1. AgBiP2S6 (P-1, #2): HSE06 (remark: it relaxed far from the starting structure) calculated bandgap 2.1 eV; vs observed: band gap 1.7 eV (powder, 295 K, diffuse reflectance)
2. BF2 (P21/c, #14): PET-OMAD-S+D3(BJ) (machine-learned potential) lowest Γ-point phonon frequency excluding acoustic modes (imaginary reported as negative) 42.06 cm-1